formula  space group  case  measured  method  result
CrRe3B2  Cmcm  -  -  r2SCAN  maximum on-site magnetic moment 1.08 μ_B; net magnetization 0.00 T; absolute spin polarisation at the Fermi level 0.0 %; E(lowest non-FM order) − E(FM) -7 meV per magnetic atom
tetragonal Cs₄AuCl₃  #123  -  -  r²SCAN+rVV10  mean atomic volume 34.9 Å3/atom
hexagonal TaFeB  #189  -  -  PBE  K0 273 GPa
CuNi2(HPO4)2(OH)2  P21/c  -  -  r2SCAN  largest altermagnetic splitting between spin-up and spin-down bands 0.08 eV; average AM spin splitting 0.012 eV; stabilization energy of the best altermagnetic state over the best non-altermagnetic state 1.2 meV per magnetic atom
orthorhombic Cs₂Te₅  #63  -  -  r²SCAN+rVV10  net spin moment 0.00 μ_B/atom
rutile GeO2  P42/mnm  -  bulk modulus = 247 GPa (powder, diamond-anvil X-ray diffraction)  PBEsol  K0 229 GPa
SmMnCoSiC  Cmc21  -  -  r2SCAN  formation energy per atom -0.48 eV per atom
hcp Li  -  +3% [0001] uniaxial strain  -  r2SCAN  ρλ figure of merit for basal-plane transport 9.578 10⁻¹⁶ Ω m²; ρ0 × λ (∥ c) 10.94 10⁻¹⁶ Ω m²
MoVC2  P-3m1  -  -  revPBE  electronic density of states near the Fermi level (within about 0.2 eV) 0.772 states/eV per atom; avg. Fermi velocity vF 2.932 10⁵ m/s
tetragonal AlAsO₄  #82  -  AlAsO4 (P3121): formation enthalpy = -1431.1 kJ/mol, or -2.4721 eV/atom (298.15 K)  MACE-MPA-0 (machine-learned potential)  formation energy per atom -2.16 eV per atom
B2 ThTe  -  -  volume = 27.96 Å³/atom (diffraction)  r²SCAN+rVV10  mean atomic volume 28.6 Å3/atom
hexagonal Hf₆OsSb₂  #189  -  -  PET-MAD, quasi-harmonic to first order (on a structure that the potential relaxed and DFT didn't)  αL (directional avg., 300 K, ML potential) 8.6 10⁻⁶/K; MLIP-predicted coefficient of thermal expansion αa at 300 K 1.7 10⁻⁶/K; MLIP-predicted axial thermal expansion coefficient αb at 300 K 1.7 10⁻⁶/K; linear thermal expansion coefficient αc at 300 K calculated with a machine learning interatomic potential 22.4 10⁻⁶/K
orthorhombic CaCO₃  #40  -  -  r2SCAN  theoretical bandgap energy 5.26 eV
tetragonal LiYO2  I41/amd  -  -  r²SCAN, of the electrons alone  optical refractive index 1.878; birefringence 0.013
monoclinic EuTl₃  #12  -  -  r2SCAN  D_calc 10.71 g/cm^3; energy above the lowest-energy combination of other phases 61 meV atom⁻¹; cohesive energy 2.39 eV per atom; DOS at the Fermi level 0.48 per eV per atom
tetragonal KMnBi  #129  -  -  r²SCAN+rVV10  theoretical bandgap energy 0.93 eV